monoclinic AgTa(PO$_4$)$_2$ (#12), inner-shell 3d5/2 electrons of Ag atoms | HSE | binding energy from the valence band top 364.23 eV
beta-Ga2Se3 (Cc), +2% uniaxial strain along [001] | PET-MAD-S 1.6 (machine-learned potential) | volume 25.5 Å³ per atom; vs experiment: unstrained Ga2Se3 (Cc): volume 24.56 Å³/atom (diffraction)
monoclinic K$_3$PmHo$_2$S$_6$ (#12) | r2SCAN+rVV10 | volume 25.8 Å³ per atom
trigonal GaAl$_5$NAs$_5$ (#156) | GFN1-xTB (tight binding) (remark: doubtful: the cell is unstable against strain in DFT) | shear modulus (Hill average) 24.21 GPa | Young's modulus (Hill average) 65.00 GPa | elastic constant C11 102.3 GPa | elastic constant C12 60.64 GPa | elastic constant C13 40.54 GPa | elastic constant C33 131.8 GPa
rhombohedral CrSnSe$_3$ (#148), temperature: 300, mass of: Sn, mass: 28.1 | Boltzmann equation in r2SCAN+rVV10, with Sn's mass set to 28.1 | mean width of the phonons, as a share of their frequency, at 300 K by the Boltzmann equation in r2SCAN, with one element's mass changed 1.40 % | share of the lattice thermal conductivity that is tunnelling between modes at 300 K by the Boltzmann equation in r2SCAN, with one element's mass changed 2.00 % | share of the heat-carrying phonons' scattering that is by four-phonon collisions at 300 K by the Boltzmann equation in r2SCAN, with one element's mass changed 8.0 % | free path beyond which half of the heat is carried at 300 K by the Boltzmann equation in r2SCAN, with one element's mass changed 87.6 nm
triclinic LiMnBr$_4$ (#2) | r2SCAN+U+rVV10 | electron mass (at 9° from [110]) 1.1 m_e | electron mass (at 19° from [10−1]) 2.6 m_e | electron mass (at 27° from [101]) 15 m_e
Pd2GaAl (P21) | r²SCAN | colour CIELAB (L*) 79 | colour CIELAB (a*) -2 | colour CIELAB (b*) 3 | colour CIELAB (C*) 4
MgTlBi (F-43m) | PET-OMat-S (machine-learned potential) | volume 31.1 Å³ per atom
CaCu5Ga2 (Immm) | r²SCAN | permittivity at 633 nm (ε1) -18 | permittivity at 633 nm (ε2) 8.2
orthorhombic SrZnSi$_2$ (#63) | r²SCAN | bulk modulus 65 GPa
tetragonal barium tantalum oxynitride (BaTaO$_2$N) (#123) | r²SCAN | energy above hull 76 meV/atom | cohesive energy 6.68 eV/atom | density 8.76 g/cm³ | formation energy with spin-orbit coupling -2.581 eV/atom
monoclinic BaIn$_2$HfF$_8$ (#10) | r²SCAN | mean Bader basin volume (Ba) 25.4 Å³ | mean Bader basin volume (In) 29.9 Å³ | mean Bader basin volume (Hf) 9.8 Å³ | mean Bader basin volume (F) 16.0 Å³